Computed values

r²SCAN+U predicts that Na2NiAlO4 in P-1, #2 has a max. atomic moment of 1.01 μ_B, a magnetic polarization J of 0.00 T and a FM stabilisation energy against the most favourable competing order of -3 meV per magnetic atom.
r²SCAN+U predicts that Ba2MnTcO6 in P-6m2 has a cell volume per atom of 13.3 Å³/atom.
r2SCAN predicts that Ca2DySi3 in Pnma, #62 has a formation energy of -0.68 eV atom⁻¹.
r2SCAN gives HfCo3Si2 in P6/mmm (no spin) a ρ of 9.17 g cm⁻³, a cohesive energy of the solid of 5.54 eV atom⁻¹ and a DOS at E_F of 0.418 per eV per atom.
r²SCAN+rVV10 predicts that PbTeO3 in P21/c, #14 has a ρ of 7.39 g cm⁻³, a formation energy with respect to competing phases of 43 meV per atom and a cohesive energy of the solid of 4.05 eV atom⁻¹. Measurements on PbTeO3 (matthiasweilite, triclinic, P-1) find a density of 7.314 g/cm³ (X-ray density).
PBEsol gives Ca4S3O in Pm-3m, #221 a CBM effective mass of 0.41 m0.
HSE06 gives B2PN in I-42d a calculated min. direct gap of 3.33 eV.
r2SCAN predicts that MAX-phase Ti2CGe (biaxial ε_∥ = +3%, (0001) plane) has a cell volume per atom of 13.9 Å³/atom.
r2SCAN predicts that Y2PtC in P63/mmc, #194 has a calculated min. direct gap of 0.34 eV.
PBEsol predicts that tetragonal CrB in I41/amd, #141 (strained +6.75% in shear between [110] and [001]) has a calculated electronic band gap of 0.00 eV. Experimentally, unstrained CrB (orthorhombic, Bf type, Cmcm) has a band gap of 0 eV (metallic, no gap).
PBEsol gives Pb3CdSe4 in R-3m, #166 a calculated lowest direct bandgap of 0.326 eV.
DD-r²SCANH with spin-orbit coupling predicts that RbTaO3 in R3m, #160 has a calculated electronic band gap of 4.48 eV.
r2SCAN gives CaRu6SiP3 in P-6m2, #187 a cell volume per atom of 14.1 Å³/atom.
PBEsol predicts that Ga2AlAs3 in Imm2, #44 has a ρ of 4.754 g cm⁻³, a mean NN distance of 2.452 angstrom, a cell parameter a of 4.013 angstrom, a b lattice parameter of 12.03 angstrom, a unit-cell parameter c of 5.661 angstrom and an average As-site bond length (4 nearest neighbors) of 2.455 angstrom.
HSE06@PBE gives a (100) thin film of HfO2 (roughly 8 angstroms thick) a calculated electronic band gap of 5.88 eV.
r2SCAN predicts that Mo2N in P42/mnm, #136 has a cell volume per atom of 12.4 Å³/atom. In experiments on Mo2N (I41/amd), the volume is 11.76 Å³/atom (diffraction).
HSEsol gives BaMg2As2 in I4/mmm, #139 a calculated min. direct gap of 1.57 eV, a ρ of 4.45 g cm⁻³ and a formation energy with respect to competing phases of 36 meV per atom.
r2SCAN predicts that HfCd in P4/nmm, #129 has a cell volume per atom of 21.3 Å³/atom.
PET-OMAD-S (machine-learned potential) gives 2H-AgInO2 a cell volume per atom of 14.7 Å³/atom. In the lab, AgInO2 (R-3m) shows a volume of 14.63 Å³/atom (diffraction).
PET-OMat-S+D3(BJ) (machine-learned potential) gives Mg3PbSe4 in P-43m, #215 a wavenumber of the lowest-lying optical phonon at the Brillouin zone centre (negative if imaginary) of 48.92 cm-1, a lattice thermal conductivity at 300 K, averaged over x, y and z of 0.780 W m⁻¹ K⁻¹ and an average κ_L at 300 K (isotopically pure) of 0.790 W m⁻¹ K⁻¹.
LDA gives NiIr3 in P4/mmm, #123 a DOS within ~0.2 eV of E_F of 1.089 states/eV per atom, an average Fermi velocity of 4.167 10⁵ m/s, a shear modulus (VRH average) of 198.9 GPa, a modulus of elasticity (Hill average) of 504.0 GPa, an elastic stiffness constant C11 of 661.5 GPa and an elastic stiffness constant C12 of 194.4 GPa.
PBE+D3(BJ) predicts that a sheet of Ge2P2Te in P-3m1 (3 layers) (remark: doubtful) has an energy of cleavage of 0.63 J m-2.
r2SCAN predicts that RbBiF6 in R-3, #148 has an ion-clamped dielectric constant (r²SCAN) of 2.22.
r²SCANh gives SrAgO2 in P4/mmm, #123 a ρ of 6.41 g cm⁻³.